Computed values

Task: estimate the r2SCAN meta-GGA result for Ti3VMo in C2/m.
Answer: V/N 16.1 Å3/atom

Task: estimate the DFT (PBEsol) result for In7Sn3 in C2/m.
Answer: V/N 25.9 Å3/atom

Q: What does r2SCAN meta-GGA give for Y3Fe2Hg in P4/mmm (remark: not the ground state; doubtful: it relaxed to a cell whose proportions differ from the given one's by over 8%)?
A: The V/N is 22.7 Å3/atom.

Q: What does r2SCAN meta-GGA give for Ba3Cu2Sc2O5Se2 in I4/mmm?
A: The V/N is 17.3 Å3/atom.

Task: estimate the r2SCAN meta-GGA result for Ca2Pd4Sn3As in P-4m2.
Answer: V/N 21.8 Å3/atom

Q: What does HSE06 hybrid DFT give for Mg2AgZn3 in R-3m?
A: The V/N is 17.2 Å3/atom.

Task: estimate the vdW-DF2 result for NiWO4 in P2/c (remark: not the ground state).
Answer: V/N 11.5 Å3/atom
In the lab, it shows a volume of 10.65 Å³/atom (diffraction).

Task: estimate the r2SCAN meta-GGA result for V5Se4 in I4/m.
Answer: V/N 16.0 Å3/atom

Q: What does mBEEF give for In2GaP3 in I-4m2 ((001) plane strained biaxially by -1.5%)?
A: The V/N is 23.5 Å3/atom.

Q: What does r2SCAN meta-GGA give for Pd9PtAg2 in P4/mmm?
A: The V/N is 15.3 Å3/atom.

Q: What does DFT (PBEsol) give for Ta8V in I4/mmm?
A: The V/N is 17.2 Å3/atom.

Task: estimate the r2SCAN meta-GGA result for Zn7V3O12(SO4)(OH)3 in P63mc.
Answer: V/N 11.0 Å3/atom

Task: estimate the r2SCAN meta-GGA result for niobium in Im-3m.
Answer: V/N 18.0 Å3/atom
As measured, it has a volume of 17.98 Å³/atom (diffraction).

Q: What does PET-OMat-S (machine-learned potential) give for Rb4PtAs2 in R-3m?
A: The V/N is 41.3 Å3/atom.

Task: estimate the HSE06 hybrid DFT result for La2NH3 in I-42d.
Answer: V/N 16.0 Å3/atom

Task: estimate the r2SCAN meta-GGA result for CaLaMgZn in P4mm.
Answer: V/N 28.5 Å3/atom

Q: What does SCAN give for ordered Hf0.5Ti0.5Al2 in F-43m?
A: The V/N is 16.3 Å3/atom.

Q: What does DFT (PBEsol) give for HfSnO4 in Cmmm (at a pressure of 3 GPa)?
A: The V/N is 12.1 Å3/atom.

Q: What does r2SCAN meta-GGA give for ordered InSb0.5As0.5 in P3m1?
A: The V/N is 31.8 Å3/atom.

Task: estimate the DFT (PBEsol) result for Ba2SrSn3O9 in P4/mmm.
Answer: V/N 13.8 Å3/atom

Task: estimate the SevenNet-l3i5 (machine-learned potential) result for CaHgSe2 in R-3m.
Answer: V/N 25.9 Å3/atom

Q: What does optB88-vdW give for LuO2 in C2/m?
A: The V/N is 12.3 Å3/atom.

Task: estimate the HSE06 hybrid DFT result for BaPdInAl2 in I4mm.
Answer: V/N 24.0 Å3/atom

Task: estimate the PBEsol+D3 result for Ga2AlBSb4 in I-42m.
Answer: V/N 25.7 Å3/atom

Task: estimate the PET-OMat-S (machine-learned potential) result for WRh3 in Pmmn.
Answer: V/N 14.4 Å3/atom
Experimentally, WRh3 (P63/mmc) has a volume of 14.00 Å³/atom (diffraction).

Q: What does r2SCAN meta-GGA give for B3As2Sb in I-4m2 (at a pressure of 2.5 GPa)?
A: The V/N is 14.9 Å3/atom.

Task: estimate the r2SCAN meta-GGA result for LaAg2Zn3 in P6/mmm.
Answer: V/N 19.2 Å3/atom

Q: What does r2SCAN meta-GGA give for BaLaZn2Si2 in P-3m1?
A: The V/N is 24.6 Å3/atom.

Q: What does r2SCAN meta-GGA give for FePt6Zn in P4/mmm?
A: The V/N is 14.7 Å3/atom.

Q: What does DFT-LDA give for Zn2CdSe2Te in Cmc21?
A: The V/N is 25.3 Å3/atom.

Task: estimate the MACE-MPA-0 (machine-learned potential) result for W2CrMn in Fm-3m.
Answer: V/N 13.8 Å3/atom

Q: What does r2SCAN meta-GGA give for NaSrB5O9 in P21/c?
A: The V/N is 10.9 Å3/atom.